Calculated properties

Pd5Ge in C2/m by r2SCAN with the coupling to phonons → linear specific heat coefficient γ_el (r2SCAN, incl. any SOC correction) 8.92 mJ/(mol K²)
Pt2HfSi in Cmcm, (112) facet, outermost layer PtSi, subsurface PtHf by r²SCAN → average surface stress (f_xx + f_yy)/2 (positive in tension) 2.0 N/m
Ti4ZnSi7 in I-4m2 by r²SCAN → EFG V_zz (Zn) -0.86 ×10²¹ V/m², η_Q(Zn) 0.00, magnitude of the Zn quadrupole coupling constant 2.52 MHz, highest nuclear quadrupole resonance frequency of zinc 0.757 MHz
Nb5VMn4 in P4/mmm by r²SCAN → ħω_p 4.02 eV, square root of the mean-square Fermi velocity 4.36 ×10⁵ m/s, figure of merit ρ_0λ 14.5 ×10⁻¹⁶ Ω m², minimum plasma frequency 3.14 eV, maximum plasma frequency 4.40 eV, resistivity–mean free path product along the best axis 12.1 ×10⁻¹⁶ Ω m²
SnGeSeS in P21/m by r²SCAN → clamped-ion permittivity ε_∞ computed with the r2SCAN functional 12.81
V2MoCu in Fm-3m by PET-OMat-S (machine-learned potential) (remark: without LO-TO splitting) → highest Γ-point phonon frequency 252 cm^-1
MoCoB in Pnma by r2SCAN + spin-orbit coupling (remark: The undoped crystal's own electrons and holes change the coefficient by 10 μV/K or more up to 10²¹ per cm³ at 300 K, up to 10²¹ at 600 K and up to 10²¹ at 900 K, and the second set's often at heavier doping and lower temperature too. Those values hang on the overlap, and on giving electrons and holes the same relaxation time. r2SCAN can close a real gap. HSE06 gives these bands no gap) → S (undoped, τ ∝ 1/DOS, 300 K) 7 μV K⁻¹, S (undoped, τ ∝ 1/DOS, 600 K) 4 μV K⁻¹, S (undoped, τ ∝ 1/DOS, 900 K) -1 μV K⁻¹
ErBi2O4Cl in P4/mmm, point defect Zr_Er by r2SCAN with HSE06 band edges (remark: 4f levels left out) → transition level ε(0/+) measured from the VBM 2.44 eV, transition level ε(0/+) measured down from the CBM 0.01 eV
Au (111) deposited on TeO2 (100) by r2SCAN+rVV10 (remark: this method failed a lab check: a work of adhesion's change between two substrates) → ideal work of separation (W_sep) 0.360 J/m², metal–substrate work of adhesion W_a (not exceeding 2σ_metal) 0.362 J/m², wetting angle θ 135 °
Be2Nb2O7 in P-1, temperature: 300 by r²SCAN → lattice thermal conductivity along the c axis at 300 K (BTE, r2SCAN) 9.69 W/(m K)
La5Si4 in C2/m by r²SCAN → D(E) averaged from about 0.2 eV below to about 0.2 eV above E_F 0.762 states/eV per atom
KFe3(SO4)2(OH)6 in R-3m by r2SCAN+U → bulk-to-shear modulus ratio 1.35, longitudinal acoustic velocity 5.84 km s⁻¹, transverse acoustic velocity 3.56 km s⁻¹, average sound velocity 3.94 km s⁻¹, Debye temp. 540 K, glass limit of κ_lat 1.5 W/(m K)
CsIF2 in P63/mmc by HSE06 → theoretical bandgap energy 3.93 eV
2H delafossite CuAlO2, -3.6% biaxial strain in the (11-20) plane by GGA-PBEsol → lowest Γ-point phonon frequency excluding acoustic modes (imaginary reported as negative) 43.62 cm^-1, average high-frequency dielectric constant 5.770, mean long-wavelength refractive index 2.402 [experiment: unstrained CuAlO2 (R-3m): electronic permittivity = 3.6 (single crystal, along c, refractive index from interference fringes)]
Cu2AlSeS2 in Cc by HSE06 → theoretical bandgap energy 0.00 eV
BaCu2GeS4 in P3121, point defect Sb_Ge by r2SCAN with HSE06 band edges → full width at half maximum of the emission band at 300 K for electron capture at charge +1 0.35 eV
C4H7InO5 in Cmcm, holes by r2SCAN + spin-orbit coupling → (S²σ/τ)_max at T = 300 K 5.2 ×10¹⁰ W/(m K² s), (S²σ/τ)_max at T = 600 K 6.2 ×10¹⁰ W/(m K² s), (S²σ/τ)_max at T = 900 K 5.8 ×10¹⁰ W/(m K² s)
LaPdAg2In4 in R-3m by r²SCAN → modulus of rigidity (G) 21.6 GPa, Young's modulus 59.0 GPa, ν 0.37, density ρ 8.49 g cm⁻³, hydrostatic bulk modulus 70.7 GPa, universal elastic anisotropy index 3.0
LaCuOSe in P4/nmm, point defect F_O, in the growth that favours it most by r2SCAN with HSE06 band edges (remark: further charges may be stable) → defect formation enthalpy with the Fermi energy at midgap 0.78 eV
VO(AsO4) in P21/c, at 600 K by r2SCAN+rVV10 → median speed of the phonons responsible for heat conduction along the easiest heat-flow direction 2.6 km s⁻¹, median phonon lifetime (heat-carrying modes, κ_max direction) 3.5 ps
Cu3GaAl10O18 in C2/m by r²SCAN → magnetic moment 0.00 Bohr magnetons per atom
Cs2RbAsF6 in Fm-3m, -0.8% uniaxial strain along [110] by GGA-PBEsol → lowest Γ-point phonon frequency excluding acoustic modes (imaginary reported as negative) -56.36 cm^-1
ordered Mg0.5Cd0.5Te in P3m1 by r2SCAN+rVV10 (remark: without LO-TO splitting) → highest Γ-point phonon frequency 250 cm^-1
Mg6Hg4SeSTe8 in Pm by TASK → theoretical bandgap energy 1.20 eV
Fe2Co5Ge in Pbam by MACE-MPA-0 (machine-learned potential) → lowest Γ-point phonon frequency excluding acoustic modes (imaginary reported as negative) 45.62 cm^-1
SrMgBiI in R-3m, sheet, 1 layer by SCAN → VBM depth below vacuum 5.09 eV
LaVO4 in P4/nbm, at 1.5 GPa by r²SCAN → lowest Γ-point phonon frequency excluding acoustic modes (imaginary reported as negative) 91.95 cm^-1, average high-frequency dielectric constant 4.633, mean long-wavelength refractive index 2.152, extraordinary minus ordinary refractive index 0.094
C9H13NO4 in Cc by r2SCAN+rVV10 → energy separation ΔE to the next valence band 0.00 eV
Zn13In in Fm-3c by r²SCAN → NN Zn–Zn separation 2.54 angstrom, NN Zn–In separation 3.52 angstrom
In3BSbPAs2 in Cm by GGA-PBEsol → volume per atom 24.6 Å³ per atom
BaGdO3 in R-3c, point defect V_Gd^{0}, 30-atom cell by GGA-PBEsol → mean outward relaxation of the nearest neighbours around the defect 0.122 angstrom, max. displacement of host atoms 0.470 angstrom
MnCr2F8 in I-42m, at 300 K by r2SCAN+U → lattice thermal conductivity along the a axis within a single 100 nm grain 4.9 W/(m K), grain-interior phonon thermal conductivity parallel to b at 100 nm grain size 4.9 W/(m K), κ_L along c in a single 100 nm grain 2.2 W/(m K)